Calculated properties

According to r2SCAN+U+rVV10, monoclinic RbPbVBr<sub>6</sub> (#5) has a theoretical smallest direct gap of 1.10 eV and a theoretical E<sub>g</sub>^SOC of 1.07 eV.
According to r2SCAN+rVV10, monoclinic KPb<sub>2</sub>SbCl<sub>8</sub> (#10) has a m*<sub>DOS</sub> (electrons) of 2.1 m_0, a conduction band effective density of states N<sub>c</sub> at 300 K of 7.5e+19 cm^-3, a gap to the next-higher conduction band of 0.01 eV, an effective hole mass of 0.88 m_0, a m*<sub>DOS</sub>,h of 0.91 m_0 and an effective density of states for holes at T = 300 K of 2.2e+19 cm^-3.
According to MACE-MPA-0 (machine-learned potential), cubic MoCd<sub>4</sub> (#229) (at the lattice parameters of MoIn<sub>4</sub>) has a lowest q = 0 optical phonon frequency ν<sub>opt</sub> (minus sign if imaginary) of 18.00 1/cm.
According to r2SCAN meta-GGA, tetragonal RhPtSn<sub>4</sub> (#123) has a CIELAB lightness L* of 78, an a* of -3, a b* (CIELAB color) of -2 and a C*<sub>ab</sub> of 4.
According to r2SCAN+rVV10, InAs (P42/mnm) has a m<sub>h</sub>* (ab plane) of 0.51 m_0 and a m*<sub>h</sub>,∥c of 0.88 m_0. Experiment gives InAs (F-43m) a hole mass of 0.4 m_e (single value). Experiment gives InAs (phase not stated) a hole mass of 0.4 m_e (4 K).
At the r2SCAN+rVV10 level, monoclinic Ag<sub>3</sub>OsF<sub>8</sub> (#3) shows a net magnetization of 0.00 μB/atom.
At the r2SCAN meta-GGA level, orthorhombic Be<sub>4</sub>Ge<sub>3</sub>O<sub>10</sub> (#31) shows a net magnetization of 0.00 μB/atom.
According to r2SCAN meta-GGA, triclinic P<sub>4</sub>S<sub>10</sub> (#2) has a r²SCAN energy gap without spin-orbit interaction of 2.67 eV.
At the r2SCAN-L level, rhombohedral CuSnAsSe (#160) (remark: doubtful: it includes the strain energy of another functional's geometry) shows a formation energy per atom of -0.20 eV/atom.
According to r2SCAN+rVV10 with HSE06 band edges, tetragonal CoPt(001) on a spinel MgSc<sub>2</sub>S<sub>4</sub>(100) substrate (remark: this method failed a lab check: a barrier's change between two metals on one substrate) has a Schottky barrier height for electrons of 0.68 eV and a Schottky barrier height for holes of 1.93 eV.
At the AM05 level, tetragonal AuAlS<sub>2</sub> (#140) shows a lowest q = 0 optical phonon frequency ν<sub>opt</sub> (minus sign if imaginary) of -195.4 1/cm.
According to r2SCAN meta-GGA, cubic V<sub>6</sub>MnFe (#200) has a real part of the dielectric constant at a wavelength of 633 nm of -8.8 and an imaginary permittivity ε″ at 633 nm of 35.
According to WC, monoclinic CsTlIn<sub>2</sub>Br<sub>4</sub> (#10) (remark: doubtful) has a conduction-band effective mass of 0.39 m_0.
According to r2SCAN meta-GGA, rhombohedral SrCaLa<sub>2</sub>In<sub>4</sub> (#166) has an interband part of Im ε(ω) at a photon energy of 0.5 eV of 19, an interband part of Im ε(ω) at a photon energy of 0.75 eV of 20, an interband part of Im ε(ω) at a photon energy of 1 eV of 18, an interband part of Im ε(ω) at a photon energy of 1.25 eV of 25, an interband part of Im ε(ω) at a photon energy of 1.5 eV of 22 and an interband part of Im ε(ω) at a photon energy of 2 eV of 28.
At the HSE12s level, tetragonal CoPd<sub>3</sub> (#123) shows a DOS within ~0.4 eV of E<sub>F</sub> of 0.295 states/eV per atom, a spin polarization near E<sub>F</sub> of -26.37 % and a largest single-site spin moment (m<sub>max</sub>) of 2.587 Bohr magnetons. When CoPd3 (alloy, Fm-3m) is measured, the ordered moment is 2 μB (for Co, neutron diffuse scattering).
At the r2SCAN + SOC level, tetragonal CaCu<sub>2</sub>P<sub>2</sub> (#139) (remark: The undoped crystal's own electrons and holes change the coefficient by 10 μV/K or more up to 10²¹ per cm³ at 300 K, up to 10²¹ at 600 K and up to 10²¹ at 900 K, and the second set's often at heavier doping and lower temperature too. Those values, of which some even have their sign reversed, hang on the overlap, and on giving electrons and holes the same relaxation time. r2SCAN can close a real gap) shows an equilibrium electron-hole pair density of the undoped crystal at 300 K of 1.4e+21 cm^-3, an equilibrium electron-hole pair density of the undoped crystal at 600 K of 1.4e+21 cm^-3 and an equilibrium electron-hole pair density of the undoped crystal at 900 K of 1.6e+21 cm^-3.